1. (1 1 0) Au3Ge2 surface in P-1, 8.9 Å thick film: LDA (remark: doubtful) average DOS within approximately ±0.2 eV of the Fermi level 0.352 states/eV per atom
2. PbC2O4 in P-1: r2SCAN + SOC VB spin splitting 0.00 meV, coefficient α of the SOC-induced valence-band spin splitting 0.00 eV Å, spin-orbit-induced spin splitting in the conduction band 0.00 meV, conduction band spin splitting parameter αc 0.00 eV Å
3. Ti3Cu in Fm-3m: HSE06 (remark: doubtful: the cells may be in different spin or electronic states, so their differences needn't come from the stated change) ΔEf 0.05 eV atom⁻¹
4. zincblende BeSe: full matrix elements in PBEsol, on HSE06's bands full-matrix-element hole mobility 260 cm2/V·s
5. I-42d CdSnAs2(100)/I-42d ZnSnAs2(100) interface, lattice match 3: HSE06 (remark: not checked against measurements) valence band offset (CdSnAs2 relative to ZnSnAs2) -0.02 eV, conduction band offset (CdSnAs2 relative to ZnSnAs2) -0.49 eV
6. Ca2BiO6As in Cmc2_1, Mo_As: r2SCAN with HSE06 band edges PL FWHM (300 K, hole capture, initial charge 0) 0.77 eV
7. Pu2PaNa3Se6 in C2/m: r2SCAN+rVV10 occupation n_6d per Pa atom 2.4, occupation n_5f per Pa atom 1.8, occupied Pa 5f band center relative to the Fermi level -1.38 eV, occupation n_6d per Pu atom 1.9, occupation n_5f per Pu atom 5.5, occupied Pu 5f band center relative to the Fermi level -0.91 eV
8. TiFe3Bi3CaO12 in R3, in the SrBi3Fe3TiO12 lattice: HSE06 calculated energy band gap 3.10 eV
9. Ta2Ba3O7 in I4/mmm: r²SCAN ΔEf -3.10 eV atom⁻¹
10. Fm-3m K2O(110) on a P4_2/mnm SnO2(110) substrate: r2SCAN+rVV10 interface separation energy 1.65 J m-2, shortest nearest-neighbour distance across the interface 1.94 Å, interfacial dipole -3.42 eV
11. PbCdBaP2 in R-3m: r²SCAN total magnetic moment per atom 0.00 μB per atom
12. RhLi2NaF6 in R3: r²SCAN ΔEf -2.61 eV atom⁻¹
13. (1 1 0) BeCN2 surface in I-42d, 8.1 Å thick film: r²SCAN valence band maximum below the vacuum level 6.81 eV
14. Ca3Ge4 in P6_3/m, Si_Ge, Wyckoff 2d, x = 2/3, y = 1/3, z = 0.25, chemical potentials most favourable to this defect: r2SCAN with HSE06 band edges midgap formation energy -0.07 eV
15. MnN2Cl2 in C2/m: r2SCAN+rVV10 largest sphere-integrated spin magnetisation 4.44 Bohr magnetons
16. Mn3GdRa4O12 in R-3m: r2SCAN+U total magnetic moment per atom 0.75 μB per atom
17. AlCo2Si2 in P-3m1, (0001) plane strained biaxially by -1%: PBEsol+DMFT maximum long-time d-shell magnetic moment in the paramagnetic phase 0.052 Bohr magnetons, maximum instantaneous local moment of a d shell 1.280 Bohr magnetons, m*/m_band 1.177
18. Au3Ag4Pt2 in P-1: r²SCAN occupation n_5d per Pt atom 9.3, occupied Pt 5d band center relative to the Fermi level -2.32 eV, occupation n_4d per Ag atom 9.9, occupied Ag 4d band center relative to the Fermi level -4.53 eV, occupation n_5d per Au atom 9.8, occupied Au 5d band center relative to the Fermi level -4.26 eV
19. Sr5CaSe6 in C2/m: HSE06 calculated direct gap Eg^dir 3.59 eV, calculated band gap in the presence of spin-orbit coupling 2.90 eV, calculated Eg^dir (with SOC) 3.53 eV
20. Au3CsSe2 in P-3m1: r2SCAN+rVV10 shifted to the HSE06 gap calculated absorption onset relative to the band gap 0.21 eV, energy at which direct absorption first reaches 10 per micrometre 3.02 eV, 589 nm absorption coefficient due to k-conserving transitions 0.00 per μm, photovoltaic efficiency limit of a 0.5 μm film from direct optical transitions 8.6 %
21. ZnNiCoZr in F-43m: r²SCAN unit cell dimension a 6.018 Å, volumetric mass density 8.356 g/cm3, average distance from each atom to its closest neighbor 2.606 Å, mean bond length at the Zr site for 8-fold coordination 2.606 Å
22. Ga3AlB3N7 in R3m: HSE06 calculated largest spacing between adjacent energy levels near the Fermi level 3.977 eV, calculated ε(lowest unoccupied) − ε(highest occupied) 3.977 eV
23. ZnFeY4 in C2/c: r²SCAN principal EFG component Vzz at the Fe site -2.71 ×10²¹ V/m², EFG asymmetry parameter η at the Fe site 0.39, principal EFG component Vzz at the Zn site 2.21 ×10²¹ V/m², EFG asymmetry parameter η at the Zn site 0.81, abs(CQ) for Zn 6.52 MHz, maximum zinc nuclear quadrupole resonance (NQR) frequency 1.78 MHz
24. TaSrTlS4 in P2_1/m: r2SCAN+rVV10 effective mass of electrons 1.10 m₀
25. Mg3Ge6Sb8 in P4_332, Sb 3d core level, reference: antimony, in space group 166: r²SCAN core-level-to-VBM binding energy difference 527.31 eV, BE shift -0.89 eV, initial-state shift -1.30 eV, final-state part of the XPS binding energy shift 0.41 eV
26. cristobalite-like BPO4: r2SCAN0 volume 10.4 Å3/atom [observed: volume 10.38 Å³/atom (diffraction)]
27. Ba2Mg(BO3)2 in R-3m, La on Ba's site: r2SCAN with HSE06 band edges ZPL (h⁺ capture at q = 0) 5.24 eV, relaxation energy for hole capture in charge state 0 1.59 eV, mean phonon energy of the q → q + 1 hole-capture transition with q = 0 90 meV, classical nonradiative hole-trapping barrier (defect charge 0 before capture) 2.10 eV, PL peak position for radiative hole capture by the 0 charge state 3.65 eV, PL FWHM (300 K, hole capture, initial charge 0) 0.92 eV
28. NiFe3Hf4 in Pmmm: r²SCAN total magnetic moment per atom 0.23 μB per atom
29. Al4In2O9 in P-3c1: GW (G0W0@r2SCAN) calculated direct gap Eg^dir 6.10 eV, quasi-particle pole strength at the valence band top 0.80, quasiparticle weight at the conduction band minimum 0.85, calculated band gap in the presence of spin-orbit coupling 6.10 eV, calculated Eg^dir (with SOC) 6.10 eV
30. Cu2B2Se3S in C2: r²SCAN (remark: without LO-TO splitting) highest optical phonon frequency at Γ 614 cm^-1
31. TiHfS3Se in Pm, biaxially strained by +1.5% in the (100) plane, cell otherwise fixed: r²SCAN calculated minimum direct band gap 0.573 eV
32. Ba3BrCl5 in Amm2: r²SCAN lowest zone-centre optic mode frequency (negative when imaginary) 30.70 cm^-1, mean clamped-ion dielectric constant 3.119, direction-averaged n(0) 1.766